trigonal Al2 As3 In1 (P3m1)
functional: PET-OMAD-S (machine-learned potential)
bulk modulus B_0: 62 GPa

hexagonal Ca1 Pd2 Zn3 (P6/mmm)
functional: r²SCAN
bulk modulus B_0: 97 GPa

tetragonal F1 I1 Rb2 (P4/mmm)
functional: GGA-PBEsol
bulk modulus B_0: 13 GPa

trigonal Lu2 Mg3 Sc1 (P-3m1)
functional: PET-OMAD-S (machine-learned potential)
bulk modulus B_0: 47 GPa

trigonal C2 Si1 Zr1 (P3m1), uniaxial strain ε = +2.4% along [11-20]
functional: GGA-PBEsol
bulk modulus B_0: 158 GPa

TiNbH4 (P4/mmm)
functional: PET-OMAD-S (machine-learned potential)
bulk modulus B_0: 158 GPa

cubic Ni3 Sb4 Zr3 (I-43d)
functional: r²SCAN+rVV10
bulk modulus B_0: 133 GPa

rhombohedral C2 Mg1 N4 Zn1 (R-3m)
functional: r²SCAN+rVV10
bulk modulus B_0: 119 GPa

tetragonal K1 Mg1 Sb1 (P4/nmm)
functional: GGA-PBEsol
bulk modulus B_0: 24 GPa

rhombohedral F6 Sn1 Zn1 (R-3)
functional: r²SCAN
bulk modulus B_0: 26 GPa

MoVC2 (R3m)
functional: GGA-PBEsol
bulk modulus B_0: 234 GPa

monoclinic B3 Na1 O5 (P21)
functional: r²SCAN
bulk modulus B_0: 45 GPa

cubic Au1 Cs1 (Pm-3m), pressure: 4.5 GPa
functional: GGA-PBEsol
bulk modulus B_0: 37 GPa

cubic Bi4 La3 Pd3 (I-43d)
functional: r²SCAN
bulk modulus B_0: 71 GPa

Ir3Cu (P-6m2)
functional: GGA-PBEsol
bulk modulus B_0: 315 GPa

rock-salt MgS (Fm-3m), +3% [110]/[001] shear strain
functional: GGA-PBEsol
bulk modulus B_0: 78 GPa
expt.: MgS (Fm-3m): bulk modulus 78.9 GPa (powder, high-pressure equation of state)

KPt2P (P63/mmc)
functional: r²SCAN
bulk modulus B_0: 56 GPa

rhombohedral In1 Na1 Se2 (R-3m), -1.2% equibiaxial strain in (0001)
functional: GGA-PBEsol
bulk modulus B_0: 46 GPa

rhombohedral Na1 Sb1 Te2 (R-3m)
functional: PET-OMAD-S (machine-learned potential)
bulk modulus B_0: 30 GPa

cubic ordered Mg2Sn0.75Si0.25 (Pm-3m)
functional: GGA-PBEsol
bulk modulus B_0: 46 GPa

zinc-blende BP
functional: GGA-PBEsol
bulk modulus B_0: 169 GPa
expt.: bulk modulus 173 GPa

KScTe2 (R-3m)
functional: PET-MAD-S 1.6 (machine-learned potential)
bulk modulus B_0: 24 GPa

half-Heusler LiCdAs (F-43m)
functional: r²SCAN+rVV10
bulk modulus B_0: 55 GPa

orthorhombic C2 Nb1 Zr1 (Pmmn), 2/2 superlattice
functional: GGA-PBEsol
bulk modulus B_0: 277 GPa